DFT results

r2SCAN meta-GGA run on (010)-oriented triclinic Ba8GaRh7F40 surface (space group P-1) (remark: may be polar) finished: surface energy = 0.57 J/m2
HSE06 with spin–orbit coupling run on BaSr(CO3)2 (space group C2/c), electrons finished: Seebeck coefficient at 600 K (doping 1e+18 per cm³) = -628 μV/K, Seebeck coefficient at 600 K (doping 1e+19 per cm³) = -431 μV/K, Seebeck coefficient at 600 K (doping 1e+20 per cm³) = -240 μV/K, Seebeck coefficient at 600 K (doping 1e+21 per cm³) = -79 μV/K
HSE06 hybrid DFT run on tetragonal ordered BaHf0.25Ti0.75O3 (space group I4mm) finished: formation energy = -3.28 eV/atom
r2SCAN with HSE06 band edges run on interface between TaIr3 and Si(110) (remark: this method failed its lab check) finished: electron barrier = 0.66 eV, hole barrier = 0.45 eV
MS0 run on Mg3Y3Zn2Al (space group P31m), neutral Zn vacancy, 27-atom cell finished: density of states within about 0.4 eV of the Fermi level = 0.679 states/eV per atom
r2SCAN meta-GGA run on Ti4Ta2C5 (space group C2/m) finished: product of λ and the phonons' mean square energy in r2SCAN = 870 meV², logarithmic mean energy of the phonons that couple in r2SCAN = 40.1 meV, thermodynamic critical field at 0 K = 0 mT
r2SCAN shifted to the HSE06 gap with spin–orbit coupling run on monoclinic Pb2InTaO6 (space group C2/m) finished: refractive index at 589 nm (along b) = 2.50, refractive index at 589 nm (perpendicular to the ab plane) = 2.50, refractive index at 589 nm (along a) = 2.54
HSE06+D3 run on rhombohedral Tl2BaTe2 (space group R-3m) finished: calculated band gap = 1.63 eV
DFT (PBEsol) run on GaAlN2 (space group R3m) finished: elastic constant C13 = 84.89 GPa, elastic constant C33 = 415.8 GPa, elastic constant C44 = 96.68 GPa, Poisson's ratio (Hill average) = 0.259, Vickers hardness (empirical estimate) = 16.95 GPa, longitudinal speed of sound in a polycrystal = 8.531 km/s
r2SCAN meta-GGA run on hexagonal BaSnTeO6 (space group P-6c2) finished: lowest optical phonon at the zone centre (negative if imaginary) = 51.05 cm⁻¹, mean electronic relative permittivity = 3.233, long-wavelength refractive index (mean over directions) = 1.798, birefringence (extraordinary less ordinary index) = -0.123
r2SCAN with spin–orbit coupling run on Ba2MnSi2O7 (space group C2/c) finished: magnetic anisotropy constant = 0.016 MJ/m³, magnetic anisotropy energy = 0.018 meV per magnetic atom
r2SCAN meta-GGA run on tetragonal Pr5Ga3 (space group I4/mcm) finished: electrons per atom (filled shells, Pr 5d) = 2.1, band centre from the Fermi level (filled shells, Pr 5d) = -1.30 eV, electrons per atom (filled shells, Ga 4s) = 1.2, band centre from the Fermi level (filled shells, Ga 4s) = -5.79 eV, electrons per atom (filled shells, Ga 4p) = 2.3, band centre from the Fermi level (filled shells, Ga 4p) = -1.24 eV
r2SCAN meta-GGA run on hexagonal MgMoN2 (space group P63/mmc), under biaxial strain of +1.6% in the (11-20) plane finished: lattice constant a = 2.941 Å, lattice constant c = 10.69 Å, density = 6.221 g/cm³, mean distance to the nearest neighbour = 2.135 Å, shortest distance from N to its first shell of neighbours = 2.124 Å, longest distance from N to its first shell of neighbours = 2.190 Å [measured: unstrained MgMoN2 (P63/mmc): a = 2.924 Å (powder XRD)]
r2SCAN meta-GGA run on tetragonal La5Ag4Zn (space group P4/mmm) finished: formation energy = -0.29 eV/atom
HSE06 hybrid DFT run on rhombohedral Li8ScO6 (space group R-3) finished: calculated band gap = 0.00 eV
r2SCAN+rVV10 run on tetragonal Ca3BiTe4 (space group I4/mmm) finished: states at Fermi level with spin-orbit coupling = 0.10 per eV per atom